Calculated properties

Q: What does r2SCAN give for CaAu2InAl [P4/nmm]?
A: The interband ε2 (3 eV) is 5.1 and the interband ε2 (5 eV) is 5.7.

Q: What does optB88-vdW give for tetragonal scheelite BiVO4 [I41/a]?
A: The volume is 13.2 Å³ per atom.
Measurements on BiVO4 (Pbcn) find a volume of 13.51 Å³/atom (diffraction).

Q: What does r2SCAN+rVV10 give for melt-quenched amorphous In0.76Si0.13Sn0.06W0.05O1.67 (remark: a learned potential made the glass)?
A: The density is 6.32 g/cm³.

Q: What does PBEsol+DMFT give for BaCo2Sb2 [I4/mmm]?
A: The computed band gap is 0.00 eV.

Task: estimate the r2SCAN+rVV10 result for GaSiTe3 [C2/m] (remark: elastically unstable).
Answer: density 5.18 g/cm³

Q: What does PBEsol give for YbCuGe [P63/mmc] (remark: 4f levels left out)?
A: The computed band gap is 0.00 eV.
Experimentally, YbCuGe (hexagonal) has a band gap of 0 eV (a metal, no gap).

Task: estimate the r2SCAN+rVV10 with HSE06 band edges result for Se-site I in BiAl2Se4 [P4/nnc] (at the chemical potential limit most favorable to the defect).
Answer: formation energy with Fermi level at valence band top (charge +1) -0.50 eV, formation energy with Fermi level at valence band top (charge 0) 1.75 eV and formation energy with Fermi level at valence band top (charge -1) 4.13 eV

Q: What does r2SCAN give for YPt4Cu [F-43m]?
A: The energy of formation is -0.69 eV per atom.

Task: estimate the HSE06 result for AlNbO4 [Cmmm] (+1.5% uniaxial strain along [100]).
Answer: longest distance from Nb to its first shell of neighbours 1.977 Å and mean transverse strain -0.121 %

Q: What does r2SCAN+rVV10 give for GaPSe2S2 [P1] (T = 300 K)?
A: The frequency below which heat is carried (50%) is 42 cm-1 and the frequency below which heat is carried (90%) is 81 cm-1.

Q: What does r2SCAN give for Lu2Ir3Al9 [Cmcm]?
A: The volume is 16.2 Å³ per atom.

Task: estimate the PBEsol+D3 result for B-site Ga (site 5 of 5) in AlB5N6 [P3m1] (Ga doping level: 20%).
Answer: computed widest gap near the Fermi level 2.653 eV and computed gap between filled and empty levels 2.653 eV

Task: estimate the r2SCAN+rVV10 result for a CoGe(001)/TiAl3(001) junction.
Answer: work of separation 4.21 J/m², shortest distance across 2.32 Å and contact potential -0.225 eV

Task: estimate the r2SCAN result for Ti3PdN [Imma].
Answer: plasma frequency 2.39 eV, rms Fermi velocity 2.33 ×10⁵ m/s, resistivity times mean free path 21.7 ×10⁻¹⁶ Ω m², lowest plasma frequency 1.92 eV, highest plasma frequency 2.81 eV and resistivity times mean free path along best axis 16.1 ×10⁻¹⁶ Ω m²

Q: What does PBEsol give for MgSiO3 [Ibam]?
A: The mean electronic relative permittivity is 2.406 and the long-wavelength refractive index (mean over directions) is 1.551.
Measurements on MgSiO3 (Pbca) find an electronic permittivity of 2.66 (along c, 60 K, polarised infrared reflectance). Measurements on MgSiO3 (enstatite) find a refractive index of 1.65 (approximate average index).

Q: What does r2SCAN give for Zr5Sn2Ge2 [Cmce]?
A: The plasma frequency is 2.60 eV, the rms Fermi velocity is 3.04 ×10⁵ m/s, the resistivity times mean free path is 23.3 ×10⁻¹⁶ Ω m², the lowest plasma frequency is 1.93 eV, the highest plasma frequency is 2.90 eV and the resistivity times mean free path along best axis is 19.4 ×10⁻¹⁶ Ω m².

Task: estimate the a learned potential result for melt-quenched amorphous Al2O3-SiO2-Ta2O5 (29.8 mol% Al2O3 and 12.1 mol% Ta2O5, balance SiO2).
Answer: density 3.384 g/cm³, number density 70.083 atoms/nm³ and mean coordination of the cations 4.289

Q: What does r2SCAN+U shifted to the HSE06 gap give for Sr2La2MgMnO8 [P4/mmm]?
A: The computed onset above band gap is 0.77 eV, the onset of direct absorption at 10 per μm is 3.10 eV, the direct absorption at 589 nm is 0.049 per μm and the efficiency of an ideal solar cell 0.5 μm thick by direct absorption is 10.2 %.

Q: What does r2SCAN give for Hf3SnC2 [P63/mmc]?
A: The permittivity at 633 nm (ε1) is -0.03 and the permittivity at 633 nm (ε2) is 20.

Task: estimate the r2SCAN result for CaYPt2Ga2 [P-3m1].
Answer: field gradient Vzz (Ga) 16.2 ×10²¹ V/m², field gradient's asymmetry (Ga) 0.00, quadrupole coupling size (Ga) 66.8 MHz and highest NQR line (Ga) 33.4 MHz

Task: estimate the r2SCAN result for ZrRu on AlGaSb2(001).
Answer: interface energy 0.60 J/m²

Q: What does r2SCAN give for Au5ZnGa [Cmcm]?
A: The mean Bader charge (Au) is -0.30 e, the mean Bader charge (Zn) is 0.69 e and the mean Bader charge (Ga) is 0.78 e.

Task: estimate the HSE06 result for a pair made of Hf-site Lu and Hf-site Sr in baddeleyite-type HfO2 (remark: the host may rearrange around Lu_Hf–Sr_Hf(+2); the host may rearrange around Lu_Hf–Sr_Hf(0)).
Answer: transition level above valence band (+2/0) 0.17 eV and transition level below conduction band (+2/0) 5.52 eV

Q: What does r2SCAN give for LaPd5Sb [R-3] (remark: metallic, and in good metals electrons carry most of the heat)?
A: The bulk over shear modulus is 4.11, the longitudinal sound speed is 4.16 km/s, the transverse sound speed is 1.78 km/s, the mean sound speed is 2.02 km/s, the Debye temperature is 227 K and the minimum lattice thermal conductivity is 0.61 W/(m K).